## IrPd2V (space group Amm2)
r²SCAN results
net spin moment: 0.00 μB per atom

## F16Sn6Ti (space group C2/c)
r²SCAN+rVV10 results
calculated direct gap E_g,dir with spin-orbit coupling included: 2.60 eV

## Ca2CoLaSr (space group P4/mmm)
r²SCAN results
slope of ln(magnetic moment) vs. ln(volume): 2.15
inverse volume compressibility: 22.8 GPa

## FeAsO4 (space group P-1), at 300 K
r²SCAN+U results
median mean free path of heat-carrying phonons: 43 nm
median velocity of the phonons responsible for heat conduction: 2.6 km/s
median τ of heat-carrying phonons: 15 ps

## BrCs4FO (space group P21/m)
HSE06 results
calculated energy band gap: 2.77 eV

## CuSe7SiTb3 (space group P63), magnesium-for-terbium substitution (Mg_Tb)
r²SCAN with HSE06 band edges results
remark: further charges may be stable
non-4f unpaired-electron count for net charge 0: 1
non-4f unpaired-electron count for net charge -1: 0.00

## gamma-GeMg2O4
r²SCAN results
temperature coefficient of the valence band edge at 300 K (fixed lattice): 0.38 meV/K
VBM ZPR (fixed lattice): 337 meV
VB edge energy shift ΔE_v at 300 K excluding lattice expansion: 390 meV

## B4HfIr3 (space group P63/m)
HSE06 + SOC results
intrinsic electrical conductivity in the a direction divided by the relaxation time at 300 K: 91 ×10¹⁸ per Ω m s
intrinsic electrical conductivity in the a direction divided by the relaxation time at 600 K: 84 ×10¹⁸ per Ω m s
intrinsic electrical conductivity in the a direction divided by the relaxation time at 900 K: 78 ×10¹⁸ per Ω m s
undoped electrical conductivity over relaxation time along the c axis at 300 K: 240 ×10¹⁸ per Ω m s
undoped electrical conductivity over relaxation time along the c axis at 600 K: 240 ×10¹⁸ per Ω m s
undoped electrical conductivity over relaxation time along the c axis at 900 K: 240 ×10¹⁸ per Ω m s

## IOY (space group Imm2)
r²SCAN+rVV10 results
V/N: 25.1 Å³ per atom

## CoY2Zn (space group P4/mmm)
r²SCAN results
ε_2^inter(3 eV): 13
ε_2^inter(5 eV): 7.7

## Zr4GeTe5 (space group C2/m)
r²SCAN+rVV10 results
bulk modulus B: 57 GPa

## Au3Ba2P (space group Pmm2)
r²SCAN results
elastic shear modulus: 23.6 GPa
Young's modulus E: 62.3 GPa
Poisson's coefficient ν: 0.32
density: 9.10 g/cm³
inverse volume compressibility: 55.9 GPa
universal anisotropy index (5G_V/G_R + K_V/K_R − 6): 0.25

## Ni2Pt (space group P1)
HSE06 results
calculated energy band gap: 0.00 eV

## BRu2YZn2 (space group P4/mmm)
r²SCAN results
real part of the relative permittivity at 633 nm: 6.0
ε_2 at 633 nm: 15

## Cu2HoIn (space group Fm-3m)
PBEsol results
V/N: 17.2 Å³ per atom
measured: volume 17.77 Å³/atom (diffraction)

## F2IKO2 (space group Pca21)
r²SCAN results
highest infrared-active longitudinal optical mode frequency: 858 1/cm

## Bi2Cs3Rb3 (space group P3m1)
PET-OMAD-S (machine-learned potential) results
V/N: 52.5 Å³ per atom

## Ni5Pt3Sn4Zr4 (space group P-43m)
PBEsol results
ΔE_f: -0.62 eV per atom

## Cu2SSe3SnZn (space group P1), zinc vacancy defect (Vac_Zn)
r²SCAN with HSE06 band edges results
transition level ε(0/1-) measured from the VBM: 0.03 eV
transition level ε(0/1-) measured down from the CBM: 0.87 eV
transition level ε(1-/2-) measured from the VBM: 0.13 eV
transition level ε(1-/2-) measured down from the CBM: 0.78 eV

## Cu3GaIn2Se6 (space group C2), fluorine-for-selenium substitution (F_Se), Wyckoff 4c, x = 0.23, y = 0.38, z = 0.49
r²SCAN with HSE06 band edges results
remark: further charges may be stable
transition level ε(1+/1-) measured from the VBM: 0.88 eV
transition level ε(1+/1-) measured down from the CBM: 0.07 eV

## Cl2O5Sc2Sr3 (space group I4/mmm)
r²SCAN results
effective mass of holes in the a–b plane: 1.2 m₀

## Al2CoNi (space group P4/mmm)
r²SCAN results
real part of the relative permittivity at 633 nm: 0.86
ε_2 at 633 nm: 11

## ZrPdAgTl (space group F-43m)
SevenNet-0 (machine-learned potential) results
single-crystal elastic constant C11: 109.6 GPa
single-crystal elastic constant C12: 119.6 GPa
single-crystal elastic constant C44: 36.65 GPa

## TaOBr2I (space group C2/m)
PBEsol results
direction-averaged hole mass m_h (harmonic mean): 1.359 m₀